## AlPd8Sb2 (space group #71)
r²SCAN results
E_hull: 33 meV atom⁻¹
E_coh: 4.28 eV atom⁻¹
N(EF): 0.31 per eV per atom
band value of the electronic specific heat coefficient: 7.9 mJ/(mol K²)
ρ_calc: 10.36 g cm⁻³
energy of formation including the spin-orbit interaction: -0.498 eV atom⁻¹

## AsSc2Se (space group #123)
GGA-PBEsol results
third-law entropy at 298.15 K: 123.28 J/(mol K)

## P3Ru2Ti (space group #14)
PET-MAD, harmonic, on a structure that the potential relaxed and DFT didn't results
upper-to-lower edge frequency ratio of the lowest phonon band gap (machine-learning potential, 1 if no gap): 1.05
EZP (ML potential): 45.4 meV atom⁻¹
MLIP vibrational entropy S_vib at 298 K: 147.6 J/(mol K)

## CrInPt6 (space group #123)
r²SCAN results
E_hull: 7 meV atom⁻¹
E_coh: 5.37 eV atom⁻¹
N(EF): 1.17 per eV per atom
band value of the electronic specific heat coefficient: 22.00 mJ/(mol K²)
ρ_calc: 17.91 g cm⁻³
energy of formation including the spin-orbit interaction: -0.354 eV atom⁻¹

## wurtzite AsGa (space group #186)
GGA-PBEsol results
frequency of the lowest Γ-point optical mode (negative values denote imaginary frequencies): 57.02 cm-1
isotropically averaged linear thermal expansion coefficient (TEC) at 300 K: 5.904 10⁻⁶/K
in-plane (⊥ c) coefficient of linear thermal expansion at 300 K: 5.683 10⁻⁶/K
αc at 300 K: 6.345 10⁻⁶/K
Grüneisen parameter at 300 K: 0.719
Cp(300 K): 46.68 J/(mol K)
experimental value: AsGa (F-43m): linear thermal expansion coefficient 6.05 10⁻⁶/K (300 K, smoothed curve through literature data), linear thermal expansion coefficient 6 10⁻⁶/K (approximate), linear thermal expansion coefficient 5.7 10⁻⁶/K (293 to 473 K), Grüneisen parameter 0.72 (298 K); AsGa (zincblende, F-43m): heat capacity 50.6 J/(mol K) (300 K)

## CaGaPdY (space group #38)
r²SCAN results
E_hull: 89 meV atom⁻¹
E_coh: 3.95 eV atom⁻¹
N(EF): 0.94 per eV per atom
band value of the electronic specific heat coefficient: 8.80 mJ/(mol K²)
ρ_calc: 5.35 g cm⁻³

## SrNi2As2 (space group P4/nmm)
r²SCAN results
E_hull: 27 meV atom⁻¹
E_coh: 4.07 eV atom⁻¹
N(EF): 0.65 per eV per atom
band value of the electronic specific heat coefficient: 7.60 mJ/(mol K²)
ρ_calc: 6.85 g cm⁻³
experimental value: SrNi2As2 (I4/mmm): Sommerfeld coefficient 8.7 mJ/(mol K²) (from 0.7 to 3 K, from the heat capacity, on a single crystal)

## Ba3In2Sr2 (space group #166)
r²SCAN results
E_hull: 28 meV atom⁻¹
E_coh: 2.44 eV atom⁻¹
N(EF): 0.80 per eV per atom
band value of the electronic specific heat coefficient: 13.23 mJ/(mol K²)
ρ_calc: 4.49 g cm⁻³

## non-crystalline Zr–La–Hf–O–N (14.3 at.% Zr, 13.9 at.% La, 10.5 at.% Hf, 42.9 at.% O and 18.4 at.% N)
r2SCAN+rVV10 results
remark: a learned potential made the glass
phonon entropy Sph (T = 300 K): 2.69 k_B per atom
zero-point vibrational energy (ZPVE): 60.8 meV atom⁻¹

## Mn2Fe3Pd (space group C2/m)
PBEsol+DMFT results
linear specific heat coefficient γ: 70.80 mJ/(mol K²)

## Co2HfZr (space group #225)
r²SCAN results
E_hull: 3 meV atom⁻¹
E_coh: 5.74 eV atom⁻¹
N(EF): 0.46 per eV per atom
band value of the electronic specific heat coefficient: 4.32 mJ/(mol K²)
ρ_calc: 9.92 g cm⁻³
energy of formation including the spin-orbit interaction: -0.368 eV atom⁻¹

## Hg3Ni2Y3 (space group #189)
PBEsol+DMFT results
linear specific heat coefficient γ: 12.680 mJ/(mol K²)